formula & symmetry & case & method & result & experimental value \\
\hline
ordered In$_{0.25}$Al$_{0.75}$N & Pm & -2% equibiaxial strain in (010) & r²SCAN & theoretical lowest direct bandgap 2.925 eV & - \\
RbLi2F3 & I4/mmm & - & DD-RSH-CAM & theoretical lowest direct bandgap 13.74 eV & - \\
double perovskite WCdBa$_2$O$_6$ & Fm$\bar{3}$m & - & GGA-PBEsol & theoretical lowest direct bandgap 3.314 eV & - \\
PdAg$_2$F$_4$ & - & (010)-oriented slab, approximately 9 Å thick, indexed in the unit cell of the ordered structure & r²SCAN & theoretical lowest direct bandgap 1.835 eV & - \\
LuScTe2BrCl & Pmm2 & +1.5% biaxial strain in the (001) plane & HISS & theoretical lowest direct bandgap 2.196 eV & - \\
cubic Li$_2$S & - & - & r²SCAN & theoretical lowest direct bandgap 5.072 eV & - \\
ThTeF$_2$ & Pmmn & -2.4% [001] uniaxial strain, lateral dimensions fixed & HSE06 & theoretical lowest direct bandgap 2.174 eV; elastic strain energy 4.858 meV atom⁻¹; axial stress under uniaxial loading (tensile positive) -3.414 GPa & - \\
Sr$_2$NI & R$\bar{3}$m & - & RS-DDH & theoretical lowest direct bandgap 3.336 eV & - \\
TlCaSCl & - & freestanding sheet, two monolayers in the same orientation, thallium above sulfur & HSE06 & theoretical lowest direct bandgap 1.812 eV & - \\
SnHgS2 & P3m1 & +1.5% uniaxial strain along [11-20] & LDA & theoretical lowest direct bandgap 0.621 eV & - \\
chalcopyrite ZnGeAs$_2$ & - & - & r2SCAN0 & theoretical lowest direct bandgap 1.768 eV & band gap 1.15 eV \\
Sr$_2$GeSe$_4$ & P2$_1$/m & constrained to the Sr$_2$GeS$_4$ lattice & RS-DDH & theoretical lowest direct bandgap 2.390 eV & unstrained Sr2GeSe4 (Ama2): band gap 2.0 eV (optical) \\